Simulation summary

potassium chromium oxide (KCr₃O₈) (P1̄) | HISS | calculated widest gap near the Fermi level: 3.755 eV | calculated gap between filled and empty levels: 3.755 eV | largest spin moment on one atom: 2.560 μB
O₈RbRuS₂ (C2/m) | DFT-r2SCAN | quadrupole coupling size (Ru): 183 MHz | highest NQR line (Ru): 51.3 MHz | field gradient Vzz (S): -2.56 ×10²¹ V/m² | field gradient's asymmetry (S): 0.10 | quadrupole coupling size (S): 4.30 MHz | highest NQR line (S): 2.15 MHz
cobalt tantalum selenide (CoTaSe₂) (P2₁/c) | r2SCAN+rVV10 | states at Fermi level with spin-orbit coupling: 0.11 per eV per atom
Tl2Cd(TeO3)2 (C2/m) | r2SCAN + SOC | r2SCAN gap with the coupling: 1.79 eV
CaMgO₆Si₂ (C2/c) | r2SCAN shifted to the HSE06 gap | refractive index at long wavelengths: 1.60 | electronic permittivity: 2.55 | refractive index at 589 nm: 1.61 | birefringence at long wavelengths: 0.022 | birefringence at 589 nm: 0.022 | Abbe number: 72 [observed: refractive index 1.695 (powder, white light), size of the birefringence 0.03 (diopside, single crystal, at 589 nm, natural mineral, gamma minus alpha)]
HLiS (Ama2) | DFT-r2SCAN | energy above hull: 0.0 meV/atom | cohesive energy: 3.16 eV/atom | density: 1.41 g/cm³ [observed: HLiS (P42/mmc): density 1.38 g/cm³]
HfO₄Si (I4₁/amd), oxygen divacancy | DFT-r2SCAN | binding energy (positive if they attract) (v_O(+2) + v_O(+2) → v_O–v_O(+4)): 0.94 eV | binding energy (positive if they attract) (v_O(0) + v_O(+2) → v_O–v_O(+2)): 1.05 eV | binding energy (positive if they attract) (v_O(0) + v_O(+1) → v_O–v_O(+1)): 1.19 eV | binding energy (positive if they attract) (v_O(0) + v_O(0) → v_O–v_O(0)): 0.20 eV | binding energy (positive if they attract) (v_O(-2) + v_O(0) → v_O–v_O(-2)): 0.65 eV | binding energy (positive if they attract) (v_O(-2) + v_O(-1) → v_O–v_O(-3)): 0.48 eV
Br₃H₂Ti (P6₃/mmc) | r2SCAN+U+rVV10 | electron mass (in the ab plane): 44 m_e | electron mass (along c): 3.0 m_e
sodium gadolinium terbium oxide (Na₂GdTbO₄) (I4̄m2) | DFT-r2SCAN | net moment without the 4f moments of Tb: 0.00 μB per formula unit
LuBiO3 (R3c) | r2SCAN shifted to the HSE06 gap + SOC | refractive index at 589 nm (across c): 2.31 | refractive index at 589 nm (along c): 2.26
platinum silicide (Pt₃Si₂) (Cmcm) | DFT-r2SCAN | magnetic moment: 0.00 μB/atom
Ag2TeO4 (C2/m) | DFT-r2SCAN (remark: may be too low, without LO-TO splitting) | highest phonon frequency: 736 cm-1
intermetallic TaBe₁₂ (I4/mmm) | DFT-r2SCAN | electrons outside the atoms per formula unit: 11.79
intermetallic La₃FeSn (P4mm) | DFT-r2SCAN | elastic constant (C11): 74.7 GPa | elastic constant (C13): 28.4 GPa | elastic constant (C33): 110 GPa | elastic constant (C66): 36.9 GPa
intermetallic Zr₂TaIr₃ (Immm) | DFT-r2SCAN | field gradient Vzz (Zr): 1.74 ×10²¹ V/m² | field gradient's asymmetry (Zr): 0.86 | quadrupole coupling size (Zr): 7.39 MHz | highest NQR line (Zr): 2.00 MHz | field gradient Vzz (Ta): 11.0 ×10²¹ V/m²
fergusonite LuNbO4 (C2/c), +0.8% uniaxial strain along [100] | DFT-PBEsol | volume: 11.7 Å³/atom
Ti₃TaZr amorphous alloy | DFT-r2SCAN (remark: a learned potential made the glass; some cells are partly ordered; this method failed its lab check) | total thermal conductivity at 300 K: 5.18 W/(m K) | electronic thermal conductivity at 300 K: 4.60 W/(m K) | vibrational thermal conductivity at 300 K: 0.58 W/(m K)
yttrium manganese scandium sulfide (YMnScS₄) (Imma), (110)-oriented surface | DFT-r2SCAN | surface ionization energy: 5.52 eV
La2FeIrO6 (P21/c), start: r²SCAN | spin-polarised G0W0@r2SCAN (with r2SCAN+U's spin-orbit coupling added) | band gap by G0W0 from r2SCAN with spin-orbit coupling: 1.43 eV | splitting of the conduction edge between the spins by G0W0 from r2SCAN with spin-orbit coupling: 0.00 eV | margin from the conduction edge up to the lowest empty d level by G0W0 from r2SCAN with spin-orbit coupling: 0.00 eV
cesium indium neptunium bromide (Cs₂InNpBr₆) (Pmmn) | r2SCAN+U | sizes of spin moments (with spin-orbit coupling, Np): 3.63 μB | net spin moment (with spin-orbit coupling): 3.88 μB per formula unit
HfRh4Zn2In (P4/mmm) | DFT-r2SCAN | resistivity at 300 K: 7.5 μΩ cm
silver beryllium tin sulfide (Ag₂BeSnS₄) (I4̄) | DFT-r2SCAN | elastic constant (C16): -0.4 GPa
Ag₃Al₄CuPt₂Rh₂Ti₄ (I4̄2m) | DFT-r2SCAN | density of states within about 0.4 eV of the Fermi level: 0.552 states/eV per atom | energy of mixing from Ti2RhPtCu2Al2 and Ti2RhPtAg2Al2 in the P-4m2 structure: 5.016 meV/atom
calcium rhodium copper nitride (Ca₂RhCuN) (P4/mmm) | DFT-r2SCAN | plasma frequency: 4.65 eV | rms Fermi velocity: 6.38 ×10⁵ m/s | resistivity times mean free path: 15.2 ×10⁻¹⁶ Ω m² | lowest plasma frequency: 2.69 eV | highest plasma frequency: 7.10 eV | resistivity times mean free path along best axis: 6.80 ×10⁻¹⁶ Ω m²